Tl3NpSb3S8 (R-3m) by HSE → calculated minimum vertical gap between the valence and conduction bands 0.76 eV
Ra2CeOsO6 (Fm-3m, no. 225) by r2SCAN+U → bulk modulus B_0 150 GPa
I4/mmm In(001) on I-4 ZnGa2S4(100) by r2SCAN+rVV10 (remark: this method failed a lab check: work of separation) → interfacial work of separation 0.682 J m⁻²
Ni3IrZn (P21/c, no. 14) by r²SCAN → number of electrons in occupied 3d states per Ni atom 8.8, occupied Ni 3d band centre relative to E_F -1.99 eV, number of electrons in occupied 5d states per Ir atom 8.1, occupied Ir 5d band centre relative to E_F -3.47 eV, number of electrons in occupied 3d states per Zn atom 10, occupied Zn 3d band centre relative to E_F -7.44 eV
Sc6Mg2CN (Fm-3m, no. 225) by r²SCAN → Re ε_r at 633 nm wavelength 6.7, Im(ε) at 633 nm 16
Na5InS4 (P21/m, no. 11) by r2SCAN+rVV10 → volumetric mass density 2.62 g cm⁻³, energy relative to competing phases -15 meV/atom, energy of cohesion 3.29 eV atom⁻¹
NiSeO2 (P1, no. 1), at 300 K by r2SCAN+U → phonon frequency at which cumulative κ_lat reaches 50% of the total 44 cm⁻¹, phonon frequency at which cumulative κ_lat reaches 90% of the total 117 cm⁻¹
CsAgSnTe3 (C2/c) by r2SCAN+rVV10 → magnetization M 0.00 Bohr magnetons per atom
Mn3As (Cmcm, no. 63) by r2SCAN+DMFT at 600 K with a fixed double counting → resistivity change with the assumed scattering rate scaled by 0.1 0.00 %, S²σ (paramagnetic, DMFT, T = 600 K) 0.2 μW/(cm K²), κ_el (DMFT, PM phase, T = 600 K) 6.6 W/m-K
hexagonal BN (0001) on top of orthorhombic ThS2 (001) by r2SCAN+rVV10 → interfacial work of separation 0.413 J m⁻², shortest interfacial contact distance 3.15 angstrom, interface dipole -0.792 eV
Ruddlesden-Popper Sr2TiO4 (I4/mmm), O vacancy, site 4e at 0 0 0.16, in the growth that favours it most by r2SCAN with HSE06 band edges → energy of defect formation with the Fermi level at the gap centre -2.86 eV
orthorhombic perovskite samarium scandate by LDA → a-axis lattice constant 5.701 angstrom, unit-cell parameter b 7.835 angstrom, lattice parameter c 5.433 angstrom; vs experiment: a = 5.762, b = 7.967, c = 5.534 Å (diffraction, on the paper's own axes)